HSE predicts that a (100)-oriented AlRu3Sc2 surface (space group Cmmm) (4.3 Å film) has an average DOS within approximately ±0.2 eV of the Fermi level of 0.764 states/eV per atom.
r²SCAN gives Mo6LaSe4S4 (space group P1) an EFG V_zz (La) of -12.0 ×10²¹ V/m², a η_Q(La) of 0.15, an unsigned quadrupole coupling constant (QCC) of La of 59.7 MHz and a La NQR frequency ν_NQR (highest line) of 12.8 MHz.
r²SCAN+rVV10 gives U(C2O4)2·2H2O (space group C2/c) an in-plane effective electron mass m*_e,∥ of 5.5 m_0, an electron DOS mass m_de of 6.7 m_0, a N_c at 300 K of 4.3e+20 per cm³, a separation between the lowest conduction band and the next one of the same spin of 0.00 eV, an absolute energy difference between the majority- and minority-spin conduction band edges of 0.94 eV and a hole effective mass m_p* of 41 m_0.
HSE predicts that Al on Si's site next to F on C's site in 4H-SiC (space group P63mc) has a metastable (2+/+) thermodynamic transition level above the valence band edge of 1.59 eV, a metastable (2+/+) thermodynamic transition level below the conduction band edge of 1.55 eV, a metastable (+/0) thermodynamic transition level above the valence band edge of 1.36 eV and a metastable (+/0) thermodynamic transition level below the conduction band edge of 1.78 eV.
HSE03 gives carbon on the nitrogen site in LaN2 (space group I4/mmm) (6.25% C) an average DOS within approximately ±0.4 eV of the Fermi level of 0.458 states/eV per atom.
r²SCAN and r²SCAN+rVV10 gives arsenic triselenide (space group C2/m) a high-frequency dielectric constant ε_∞ of 17.5, a phonon contribution to the static permittivity of 44.6, a refractive index (RI) of 4.19, a birefringence Δn of 1.481, a sub-gap reflectivity R of 0.377 and an electronic contribution to the polarizability of 24.4 Å³ per formula unit. Measurements on As2Se3 (amorphous) find a refractive index of 2.7775 (at 10000 nm, 298 K). Measurements on As2Se3 (phase not stated) find an electronic permittivity of 10.5 (along a, 300 K).
r²SCAN predicts that HfPt5Al (space group P4/mmm) has an elongation of the Wulff polyhedron of 1, a Wulff shape flatness of 1.1, a percentage area of the main crystallographic form in the equilibrium habit of 36.8 %, an average surface energy γ_avg of the Wulff particle of 2.10 J m-2, an energy of formation for a particle 5 nanometres in size of -0.763 eV atom⁻¹ and an ECS sphericity of 0.95.
r²SCAN gives Al2Ga2AgMg2 (space group C2/m) an EFG V_zz (Mg) of 0.84 ×10²¹ V/m², a η_Q(Mg) of 0.07, an unsigned quadrupole coupling constant (QCC) of Mg of 4.05 MHz, a Mg NQR frequency ν_NQR (highest line) of 1.21 MHz, an EFG V_zz (Ag) of 8.20 ×10²¹ V/m² and a η_Q(Ag) of 0.86.
BLYP gives lithium hydride (space group Fm-3m) a V/N of 8 Å^3/atom. Measurements on it find a volume of 8.45 Å³/atom (diffraction).
r²SCAN+rVV10 gives LaAg2SbSe4 (space group Imma) an average atomic basin volume of silver from Bader analysis of 20.2 Å3, an average atomic basin volume of lanthanum from Bader analysis of 21.4 Å3, an average atomic basin volume of antimony from Bader analysis of 22.6 Å3 and an average atomic basin volume of selenium from Bader analysis of 28.6 Å3.
r²SCAN+rVV10 with HSE06 band edges gives MoTeS/HfS2 bilayer a conduction band offset E_c(MoTeS) − E_c(HfS2) of 0.112 eV.
GGA-PBEsol predicts that ZnCu2GeSTe3 (space group Cm) (-1.2% biaxial strain in the (001) plane) has a V/N of 24 Å^3/atom.
DD-RSH-CAM predicts that nitrogen on the selenium site in wurtz-stannite CdCu2SiSe4 (site 2a at 0 0.29 0.16) (remark: further charges may be stable) has a (0/-) thermodynamic transition level above the valence band edge of 1.01 eV and a (0/-) thermodynamic transition level below the conduction band edge of 1.12 eV.
vdW-DF gives AlIn3NAs3 (space group P3m1) (+2.4% biaxial strain in the (0001) plane, other dimensions held) a strain energy per atom of 10.91 meV per atom and a ⟨σ_∥⟩ (tension positive) of 2.623 GPa.
HSE predicts that germanium on the phosphorus site in Al2Ca5P6 (space group Pbam) (site 4h at 0.01 0.41 0.5) has a (+/0) thermodynamic transition level above the valence band edge of 0.15 eV, a (+/0) thermodynamic transition level below the conduction band edge of 1.04 eV, a (0/-) thermodynamic transition level above the valence band edge of 0.64 eV and a (0/-) thermodynamic transition level below the conduction band edge of 0.55 eV.
r²SCAN predicts that InAu4Hf (space group C2/m) has a Drude plasma frequency of 3.71 eV, a root-mean-square Fermi velocity of 7.59 ×10⁵ m/s, a ρ_0 × λ of 28.5 ×10⁻¹⁶ Ω m², a minimum plasma energy ħω_p of 2.80 eV, a plasma frequency along the direction where it is highest of 4.56 eV and a ρλ product along the best axis of 20.1 ×10⁻¹⁶ Ω m².